Computed values

We ran HSEsol on TaAs in I41md (+3.6% shear strain between [110] and [001]) and found that its energy relative to the unstrained cell is 6.275 meV/atom and its shear stress is 3.570 GPa.
When triclinic KTl$_{2}$MnCl$_{6}$ in P$\bar{1}$, triclinic is calculated with r2SCAN+U+rVV10, the site moments (Mn) is 3.75 μB.
When rhombohedral Pd$_{6}$BiSe in R$\bar{3}$m, rhombohedral is calculated with r²SCAN (remark: metallic, and in good metals electrons carry most of the heat), the bulk over shear modulus is 7.84, the longitudinal sound speed is 3.74 km/s, the transverse sound speed is 1.23 km/s, the mean sound speed is 1.40 km/s, the Debye temperature is 164 K and the minimum lattice thermal conductivity is 0.53 W/(m K).
We ran r2SCAN+rVV10 on hexagonal AuGe in P6$_{3}$/mmc, hexagonal (nonmagnetic calculation) and found that its density is 11.58 g/cm³, its cohesive energy is 3.81 eV/atom and its states at Fermi level is 0.321 per eV per atom.
We ran r²SCAN on GaAl2N3 in Cc and found that its refractive indices for light polarised (along b) is 2.146. As measured, GaAl2N3 (alloy, P63mc) has a refractive index of 2.176 (film, in the basal plane, prism coupling at 632.8 nm).
We ran HSE on a (110)-oriented surface of tetragonal ordered CdGe$_{0.5}$Si$_{0.5}$As$_{2}$ in I$\bar{4}$, tetragonal (As-terminated, with CdGe beneath, from the bulk band edges) and found that its surface ionization energy is 5.2 eV.
We ran r2SCAN+rVV10 on orthorhombic Lu$_{2}$Se$_{2}$S in Immm, orthorhombic and found that its lattice thermal conductivity along a at 300 K by the Boltzmann equation in r2SCAN is 10.99 W/(m K), its lattice thermal conductivity along b at 300 K by the Boltzmann equation in r2SCAN is 8.99 W/(m K), its lattice thermal conductivity along c at 300 K by the Boltzmann equation in r2SCAN is 4.46 W/(m K), its free path beyond which half of the heat is carried at 300 K by the Boltzmann equation in r2SCAN is 56.0 nm, its mean lattice thermal conductivity with one isotope of each element at 300 K by the Boltzmann equation in r2SCAN is 8.24 W/(m K) and its share of the heat-carrying phonons' scattering that is by four-phonon collisions at 300 K by the Boltzmann equation in r2SCAN is 7.2 %.
We ran r2SCAN+rVV10 on Al1 Bi2 Y6 in P-62m, hexagonal and found that its formation energy is -0.7 eV per atom.
When trigonal NiCo$_{2}$Ge$_{2}$ in P3m1, trigonal is calculated with GGA-PBEsol, the lowest optical phonon at the zone centre (negative if imaginary) is 96.81 cm⁻¹, the resistivity from phonons at 300 K (in the basal plane) is 13.95 μΩ cm, the resistivity from phonons at 300 K (along c) is 30.70 μΩ cm, the electron-phonon coupling constant λ is 0.234 and the electrons' mean free path at 300 K is 6.950 nm.
When tetragonal NiInSn in I4/mmm, tetragonal (keeping the NiAuSn lattice) is calculated with r²SCAN, the lowest optical phonon at the zone centre (negative if imaginary) is 79.20 cm⁻¹.
When Ca2Sn2O5Cl2 in I4/mmm is calculated with QSGW with the vertex, the band gap by QSGW with the vertex is 5.17 eV and the least direct gap by QSGW with the vertex is 5.73 eV.
When orthorhombic PtAuCuZn in Pmmm, orthorhombic is calculated with HSE, the density of states within about 0.2 eV of the Fermi level is 0.157 states/eV per atom and the mean Fermi velocity is 8.882 10⁵ m/s.